Simulation summary

formula & symmetry & case & lab value & functional & remark & result \\
\hline
Y-Cu-Al compound Y$_3$CuAl$_4$ & Pmmn & - & - & DFT-r2SCAN & - & formation energy -0.42 eV per atom \\
PbSnS2 & R3m & - & - & DFT-PBEsol & - & lowest optical phonon at the zone centre (negative if imaginary) 50.76 cm⁻¹ \\
hexagonal palladium monotelluride & - & - & - & DFT-r2SCAN & - & resistivity rise at 300 K 0.34 % per K; resistivity at 77 K 6.0 μΩ cm; resistivity of 8nm wire along best of three axes at 300 K 32 μΩ cm; current weighted mean free path at 300 K 4.6 nm; Drude lifetime at 300 K 5.3 fs; electronic thermal conductivity by Wiedemann Franz at 300 K 26 W/(m K) \\
Mn-Pt-Cu compound MnPt$_{15}$Cu$_4$ & P4/mmm & - & - & DFT-r2SCAN & - & states at the Fermi level per eV per atom of its element (Mn 3d) 0.22; states at the Fermi level per eV per atom of its element (Pt 5d) 0.77; states at the Fermi level per eV per atom of its element (Cu 3d) 0.27 \\
YNi4Sn & F-43m & - & - & DFT-r2SCAN & - & permittivity at 633 nm (ε1) 5.1; permittivity at 633 nm (ε2) 20 \\
plutonium osmium boride PuOsB$_2$ & Pnma & - & - & DFT-r2SCAN & - & magnetic moment 1.05 μB per atom \\
lithium ruthenium oxide Li$_3$RuO$_4$ & P2/c & - & - & DFT-r2SCAN & - & highest phonon frequency 763 cm-1; highest longitudinal phonon frequency at gamma 745 cm-1; mean phonon frequency 376 cm-1; Debye temperature of the mean phonon frequency 722 K; widest phonon gap 0 cm-1; zero point energy 70.0 meV/atom \\
Sr-Mg-Pd compound SrMg$_4$Pd & Pmma & - & - & DFT-r2SCAN & - & absorption of a small sphere in water (400 to 700 nm) 27 μm²/μm³; absorption of a small sphere in water (700 to 1350 nm) 4.1 μm²/μm³ \\
Ca6 O1 Si2 & Fm$\bar{3}$m & n-type carriers & - & r2SCAN with spin–orbit coupling & The undoped crystal's own electrons and holes change the coefficient by 10 μV/K or more up to 10¹⁸ per cm³ at 600 K and up to 10¹⁹ at 900 K, and the second set's often at heavier doping and lower temperature too. Those values hang on the gap, and on giving electrons and holes the same relaxation time. r2SCAN usually makes a gap too narrow. HSE06 gives these bands a gap of 0.73 eV & highest power factor over relaxation time (300 K) 5.0 ×10¹⁰ W/(m K² s); highest power factor over relaxation time (600 K) 13 ×10¹⁰ W/(m K² s); highest power factor over relaxation time (900 K) 31 ×10¹⁰ W/(m K² s) \\
barium strontium palladium oxide BaSrPdO$_4$ & I4mm & - & - & DFT-r2SCAN & - & volume 14.7 Å³ per atom \\
MoW3S8 & Imm2 & -1% uniaxial strain along [100] & Mo0.25W0.75S2 (alloy, P63/mmc): band gap = 2.27 eV (1 layer, 300 K, scanning tunnelling spectroscopy) & rev-vdW-DF2 & - & calculated band gap 0.93 eV \\
Sr-Pd-Au compound Sr$_2$Pd$_3$Au$_4$ & Fmmm & - & - & DFT-r2SCAN & - & states at Fermi level with spin-orbit coupling 0.31 per eV per atom \\
a-Y$_{40}$O$_{60}$ & - & Hf on the Y site & - & DFT-HSE06 & this method missed its lab check; a learned potential made the glass; only 3 of 6 sites gave a value & standard deviation over sites of the vertical level above valence band (charge 0 to +1) 0.34 eV \\
boron nitride & F$\bar{4}$3m & C on the B site & - & DFT-r2SCAN & - & transition level above valence band (+1/-1) 4.53 eV \\
Bi2 Ge1 La5 & Pbam & - & - & r2SCAN+rVV10 & - & magnetic moment 0.00 μB per atom \\
LiInNb3Cl9 & P-1 & (001) surface, ending in Cl over In and Cl, from the bulk band edges & - & DFT-HSE06 & - & surface electron affinity 3.58 eV \\